Crystal; Space group; System; expt.; Method; Remark; Result
C14 ScFe2; -; -; -; DFT (r2SCAN); -; "shear modulus 54.4 GPa; Young's modulus 141 GPa; Poisson ratio 0.29; density 5.93 g/cm³; hydrostatic bulk modulus 112 GPa; universal anisotropy index 0.20"
HfCdZn4; F-43m, No. 216; no spin; -; DFT (r2SCAN); -; energy of formation 0.00 eV/atom
Be4CoAl; F-43m, No. 216; -; -; DFT-PBEsol; doubtful; static permittivity 44.0
Co2AlInO8; P-1, No. 2; no spin; -; OFR2; -; density of states within about 0.4 eV of the Fermi level 0.817 states/eV per atom
Y3Fe2Ga3O12 garnet; -; -; -; r2SCAN+U; -; volume 11.8 Å³/atom
MgCdZn2Te4; I-42m, No. 121; hole self-trapping; -; r2SCAN+rVV10; no self-trapped carrier was found; trapping energy 0.00 eV
GaAs; -; P-for-Ga substitution (P_Ga), in the growth that favours it most; -; r2SCAN with HSE06 band edges; -; "formation energy with Fermi level at valence band top (charge +2) 0.74 eV; formation energy with Fermi level at valence band top (charge +1) 1.24 eV; formation energy with Fermi level at valence band top (charge 0) 2.09 eV; formation energy with Fermi level at valence band top (charge -1) 3.67 eV; formation energy with Fermi level at valence band top (charge -2) 5.45 eV"
In4AsP3; Amm2, No. 38; -; -; HSE06 + SOC; -; "undoped conductivity over relaxation time (a, 600 K) 0.00012 ×10¹⁸ per Ω m s; undoped conductivity over relaxation time (a, 900 K) 0.0068 ×10¹⁸ per Ω m s; undoped conductivity over relaxation time (b, 600 K) 0.00011 ×10¹⁸ per Ω m s; undoped conductivity over relaxation time (b, 900 K) 0.0065 ×10¹⁸ per Ω m s; undoped conductivity over relaxation time (c, 600 K) 0.00011 ×10¹⁸ per Ω m s; undoped conductivity over relaxation time (c, 900 K) 0.0066 ×10¹⁸ per Ω m s"
Zn(NH3)CO3; Pna2_1, No. 33; interstitial O (O_i); -; hybrid DFT (HSE06); further charges may be stable; "transition level above valence band (0/-2) 3.20 eV; transition level below conduction band (0/-2) 2.60 eV"
NbRh3Al2; P4/mmm; -; -; DFT-PBEsol; -; volume 13.9 Å³/atom
Pb2Ti3O8; C2/m, No. 12; -; -; hybrid DFT (HSE06); -; calculated band gap 2.81 eV
Rh4PdPt4; I4/mmm, No. 139; -; -; DFT (r2SCAN); -; "site moments (Rh) 0.98 μB; site moments (Pd) 0.43 μB; site moments (Pt) 0.37 μB"
Ge12O3N14; Cm, No. 8; -; -; r2SCAN+rVV10; -; net moment 0.00 μB/atom
L21 ScCu2Al; -; -; -; DFT (r2SCAN); -; "absorption of a small sphere in water (400 to 700 nm) 20 μm²/μm³; absorption of a small sphere in water (700 to 1350 nm) 5.7 μm²/μm³"
Mg7Ag3; C2/m, No. 12; -; -; DFT (r2SCAN); -; "unscreened plasma energy of free electrons 6.45 eV; least unscreened plasma energy over polarisations 6.19 eV; lowest plasmon 10.18 eV; plasmonic quality −ε1/ε2 at 633 nm 1.5; sunlight absorbed by an opaque piece 19 %; daylight through a 10 nm film 21 %"
LaAlH6; R-3m; holes; -; HSE06 + SOC; -; "highest power factor over relaxation time (300 K) 16 ×10¹⁰ W/(m K² s); highest power factor over relaxation time (600 K) 45 ×10¹⁰ W/(m K² s); highest power factor over relaxation time (900 K) 88 ×10¹⁰ W/(m K² s)"
Ba3SrCa2; P4/mmm, No. 123; -; -; DFT (r2SCAN); metallic, and in good metals electrons carry most of the heat; "bulk over shear modulus 2.58; longitudinal sound speed 2.36 km/s; transverse sound speed 1.19 km/s; mean sound speed 1.34 km/s; Debye temperature 103 K; minimum lattice thermal conductivity 0.18 W/(m K)"
MgGa5; Cmmm; -; -; DFT (r2SCAN); -; "permittivity at 633 nm (ε1) -56; permittivity at 633 nm (ε2) 22"
TlBiTeSe; R-3m, No. 166; -; -; r2SCAN+rVV10; -; bulk modulus 39 GPa
CsTa14W2Si16N40; Amm2; -; -; DFT (r2SCAN); the magnetic order is undecided; net moment 0.03 μB/atom
Ta; P6/mmm; -; Ta (P-421m): volume 18.41 Å³/atom (diffraction); DFT (r2SCAN); -; volume 18.7 Å³/atom
K2NaGaI4; P2/m, No. 10; neutral Ga antisite on the I site (Ga_I) (next to 2 Ga, 3 K and 1 Na), 32-atom cell, from the pure elements; -; AM05; doubtful: it includes the strain energy of another functional's geometry; defect formation energy 4.20 eV
La2Pd5; Cccm, No. 66; -; -; DFT (r2SCAN); -; resistivity times mean free path along worst axis 57.5 ×10⁻¹⁶ Ω m²
NaCaHCl2; P4/nmm; -; -; DFT (r2SCAN); -; mean electron mass 0.94 m_e